DFT results

When GaSb, doped with 10^16.8 cm⁻³ Be, grown at 550 °C with anion share 0.65 and 10^−0.5 bar of hydrogen, annealed at 550 °C is calculated with VASP (PBEsol with hybrid band edges), the base-10 logarithm of the hole concentration per cm³ is 17.85, the decimal logarithm of the compensation charge density in cm⁻³ is 13.94, the common logarithm of the solubility per cubic centimeter is 19.73 and the solute supersaturation Δμ is -0.784 eV.
We ran DFT (r2SCAN) on InGaSe2S in Cc and found that its magnetization M is 0.00 μ_B/atom.
We ran DFT-PBEsol on MgIr2Si2 in I4/mmm and found that its ρ is 9.87 g/cc and its DOS(EF) is 0.27 per eV per atom.
We ran DFT-PBEsol on filled skutterudite BaRu4Sb12 and found that its PBEsol orientation-averaged coefficient of linear thermal expansion α at 300 K in the full quasiharmonic approximation is 9.2 ×10⁻⁶ K⁻¹ and its PBEsol percentage of the other modes' thermal expansion cancelled at 300 K by phonons that stiffen on expansion is 0.0 %.
When HfZrIr in I4mm is calculated with DFT (r2SCAN), the magnetization M is 0.00 μ_B/atom.
We ran DFT (r2SCAN) on Br2KLi in Cmc21, #36 and found that its electronic part of the relative permittivity (εel) is 2.61, its lowest optical phonon frequency at Γ is 40 cm-1, its highest phonon frequency at Γ with the non-analytical term correction is 368 cm-1 and its average frequency of the IR-active modes is 72 cm-1.
When PbSbO2I in C2/m (no spin) is calculated with vdW-DF-cx, the calculated band gap Eg is 1.65 eV. Experimentally, PbSbO2I (alloy, I4/mmm) has a band gap of 2.48 eV (UV/Vis diffuse reflectance).
We ran WC on a (1 1 0)-oriented ClCsITl surface in P4mm, #99 (3.4 Å thick layer) (remark: doubtful: it includes the strain energy of another functional's geometry) and found that its surface energy per unit area is 0.13 J/m2.
When Fe6K2O9 in P-1, #2 is calculated with r2SCAN+U, the calculated band gap Eg is 1.76 eV.
We ran DFT-PBEsol on columbium and found that its electron-phonon coupling constant λ is 1.388 and its average distance an electron travels between collisions at 300 K is 2.737 nm. When it is measured, the electron–phonon coupling constant is 0.97 (empirical, from tunnelling or Tc measurements).
When CrTh2N3 in Immm is calculated with DFT (r2SCAN), the ρ is 10.55 g/cc, the energy above the lowest-energy combination of other phases is -83 meV atom⁻¹, the energy of cohesion is 6.57 eV atom⁻¹ and the DOS(EF) is 0.12 per eV per atom. Measurements on CrTh2N3 (Immm) find a density of 10.623 g/cm³ (U2CrN3 type, X-ray density).
We ran DFT-PBEsol on Pb replacing Ga (Pb_Ga) in BGaP2 in R3m, #160 (1 in every 7 substituted) and found that its calculated HOMO-LUMO energy gap ΔEHL is 0.000 eV.
When Cl6Na3Tb in R-3, #148 is calculated with DFT (r2SCAN), the bulk modulus B is 17 GPa.
We ran r2SCAN+rVV10 on Cl4Cs2I2Pd in I4/mmm, #139 and found that its ρ is 4.43 g/cc, its energy above the lowest-energy combination of other phases is -28 meV atom⁻¹ and its energy of cohesion is 2.94 eV atom⁻¹.
We ran DFT (r2SCAN) on Bi2NaTl in P4/mmm, #123 and found that its ρ is 8.91 g/cc, its energy above the lowest-energy combination of other phases is 16 meV atom⁻¹, its energy of cohesion is 2.12 eV atom⁻¹ and its DOS(EF) is 0.42 per eV per atom.
When trirutile O6Ta2V is calculated with hybrid DFT (HSE06), the magnetization M is 0.00 μ_B/atom.
We ran r2SCAN+rVV10 on CrLiSe4Sn in P2/m, #10 and found that its magnetization M is 0.00 μ_B/atom.
We ran PET-MAD-S 1.6 (machine-learned potential) on zinc-blende GaSb in F-43m and found that its average volume per atom is 28.9 Å^3/atom.
We ran DFT-PBEsol on wurtzite gallium monophosphide in P63mc, #186 and found that its average volume per atom is 20.1 Å^3/atom. As measured, GaP (F-43m) has a volume of 20.24 Å³/atom (diffraction).
When TaMoBC in Cmcm is calculated with time-dependent LDA, the TDDFT principal electron energy-loss peak position is 26.0 eV.
We ran DFT (r2SCAN) on KFeS2 in C2/c and found that its ρ is 2.64 g/cc, its energy above the lowest-energy combination of other phases is -62 meV atom⁻¹ and its energy of cohesion is 3.90 eV atom⁻¹. Experimentally, it has a density of 2.56 g/cm³.
When As2BaMo2 in Cm, #8 is calculated with r2SCAN+rVV10, the ΔEf is -0.67 eV atom⁻¹.
When PrFeSi in P4/nmm is calculated with DFT-PBE, the ΔEf is -0.55 eV atom⁻¹.
We ran r2SCAN+D3 on HfNa2Se3 in C2/m, #12 and found that its average volume per atom is 23.1 Å^3/atom.